According to HSE06 hybrid DFT, PbS2 in I4/mcm has a calculated least direct gap of 1.34 eV and a calculated band gap with spin-orbit coupling of 0.18 eV. At the HSE06 hybrid DFT level, K2SbAs3Te2 in P21/m shows a calculated least direct gap of 1.54 eV and a calculated band gap with spin-orbit coupling of 1.49 eV. According to HSE06 hybrid DFT, RbCdBr3 in P63/mmc has a calculated least direct gap of 3.97 eV. According to HSEsol, CsBaTaO4 in Pnma has a calculated least direct gap of 5.99 eV and a density of 6.28 g/cm³. According to r2SCAN+rVV10, LiBO2 in P21/c has a calculated least direct gap of 6.45 eV. Experiment gives it an optical gap of 7.56 eV (vacuum-UV transmission cutoff). At the HSE06 hybrid DFT level, YMoSbO6 in P-421m shows a calculated least direct gap of 3.84 eV. At the r2SCAN meta-GGA level, CaV5O11 in P-1 shows a calculated least direct gap of 0.74 eV. According to HSE06 hybrid DFT, Tl2LaBr5 in Cmcm has a calculated least direct gap of 4.17 eV. At the r2SCANh level, SrNbO2N in Pmc21 shows a calculated least direct gap of 2.67 eV, a density of 5.66 g/cm³ and an energy above competing phases of -41 meV/atom. In the lab, SrNbO2N (perovskite, I4/mcm) shows a band gap of 1.8 eV (powder, UV-vis diffuse reflectance spectroscopy). According to HSE06 hybrid DFT, Tl2HfF6 in P-3m1 has a calculated least direct gap of 6.21 eV. At the HSE06 hybrid DFT level, MgPdBr6 in Pnn2 shows a calculated least direct gap of 1.80 eV. At the HSEsol level, MoSCl in F-43m shows a calculated least direct gap of 1.82 eV, a density of 4.91 g/cm³ and an energy above competing phases of 4 meV/atom. At the HSE06+D3 level, ScAlSe3 in Ama2 shows a calculated least direct gap of 2.32 eV, a density of 4.13 g/cm³ and an energy above competing phases of 47 meV/atom. At the HSE06 hybrid DFT level, LiGaBr4 in Cmcm shows a calculated least direct gap of 4.03 eV. At the HSE06 hybrid DFT level, Rb2CaSnPo4 in I-42m shows a calculated least direct gap of 1.49 eV and a calculated band gap with spin-orbit coupling of 0.92 eV. At the r2SCAN+rVV10 level, CsPdBr3 in Fmmm shows a calculated least direct gap of 1.56 eV. According to r2SCAN meta-GGA, cubic MnZrF6 has a calculated least direct gap of 3.79 eV. At the HSE06 hybrid DFT level, Rb2LiGaBr6 in Fm-3m shows a calculated least direct gap of 2.42 eV. According to HSE06 hybrid DFT, GePoO4 in I41/a has a calculated least direct gap of 4.47 eV. At the r2SCANh level, AgPS3 in C2/m shows a calculated least direct gap of 2.61 eV, a density of 3.50 g/cm³ and an energy above competing phases of 4 meV/atom. According to HSE06 hybrid DFT, HfSnCl6 in P312 has a calculated least direct gap of 4.24 eV. According to r2SCAN+rVV10, BNI in Aem2 has a calculated least direct gap of 0.93 eV and a calculated band gap with spin-orbit coupling of 0.85 eV. At the HSE06 hybrid DFT level, BiCuTe2 in P63mc shows a calculated least direct gap of 1.02 eV. According to r2SCAN+U+rVV10, TlNbO3 in R-3 has a calculated least direct gap of 3.14 eV.